ZrAgZnSn in Pmmm; r²SCAN; electrons per atom (filled shells, Zr 4d): 3.5; band centre from the Fermi level (filled shells, Zr 4d): -2.08 eV; electrons per atom (filled shells, Ag 4d): 9.8; band centre from the Fermi level (filled shells, Ag 4d): -5.20 eV; electrons per atom (filled shells, Zn 3d): 10; band centre from the Fermi level (filled shells, Zn 3d): -7.47 eV
As3 Ca2 Ga1 Ni4 in P-4m2, no. 115; r²SCAN; states at the Fermi level per eV per atom of its element (Ca 3d): 0.34; states at the Fermi level per eV per atom of its element (Ni 3d): 0.77; states at the Fermi level per eV per atom of its element (Ga 4s): 0.073; states at the Fermi level per eV per atom of its element (Ga 4p): 0.36; states at the Fermi level per eV per atom of its element (As 4s): 0.041; states at the Fermi level per eV per atom of its element (As 4p): 0.44
Ni(111) on a tetragonal zirconia-type HfO2(001) substrate; r2SCAN+rVV10 (remark: this method failed a lab check: a work of adhesion's change between two substrates); work of separation: 1.40 J/m²; work of adhesion (at most twice the metal's surface energy): 1.40 J/m²; contact angle: 116 degrees
Y2Te3 (yttrium(III) telluride) in P21/m, no. 11; r2SCAN+rVV10; energy above hull: 46 meV/atom; cohesive energy: 4.88 eV/atom; density: 5.31 g/cm³; formation energy with spin-orbit coupling: -1.630 eV/atom
Ag(110)/BeTe(110) interface; r2SCAN+rVV10; shortest distance across: 2.45 Å; interface dipole: -0.23 eV
Ag2 O4 Rb1 V1 in I-42m, no. 121; r²SCAN; field gradient Vzz (Rb): -1.22 ×10²¹ V/m²; field gradient's asymmetry (Rb): 0.00; quadrupole coupling size (Rb): 3.92 MHz; highest NQR line (Rb): 1.96 MHz; field gradient Vzz (Ag): 11.0 ×10²¹ V/m²; field gradient's asymmetry (Ag): 0.00
MoIr3Co2 in C2/m; r²SCAN; calculated band gap: 0.00 eV
Ga4Sb3As in I-42m, As on Sb's site, site 4d at 0 0.5 0.25, in the growth that favours it most; r2SCAN+rVV10 with HSE06 band edges; formation energy with Fermi level at valence band top (charge 0): 0.06 eV
Tl3PO4 (thallium(I) phosphate) in P63, no. 173; r2SCAN with spin–orbit coupling; valence spin splitting: 14 meV; conduction spin splitting: 21 meV
CaRuSn2 in Cmcm; r²SCAN; bulk modulus: 77 GPa
GaP (gallium phosphide); PBE0 (remark: without LO-TO splitting); top optical phonon: 364 cm-1; vs lab value: highest zone-centre phonon = 366 cm⁻¹ (300 K, infrared reflectivity)
fluorite zirconia, (111) surface plane, terminated by O over Zr, from the bulk band edges; r²SCAN; surface electron affinity: 3.25 eV; vs lab value: ZrO2 (phase not stated): surface electron affinity = 2.5 eV
Ir2 Ti1 Zr1 in Cmcm, no. 63; r²SCAN; mean Bader basin volume (Zr): 13.0 Å³; mean Bader basin volume (Ti): 8.6 Å³; mean Bader basin volume (Ir): 22.5 Å³
LaFePdSb2 in P4/nmm; LAK (remark: doubtful: it includes the strain energy of another functional's geometry); energy of formation: -0.38 eV/atom
HfZrO4 (HZO) in Pc, no. 7, Y_{Zr}-La_{Hf} complex, atomically ordered alloy; HSE06 (remark: the host may rearrange around La_Hf–Y_Zr(+1)); net spin moment (charge +1): 1 μB
Ca3 P6 Th2 Zr1 in C2/m, no. 12; r²SCAN; energy above hull: 25 meV/atom; cohesive energy: 5.24 eV/atom; density: 4.91 g/cm³; formation energy with spin-orbit coupling: -1.559 eV/atom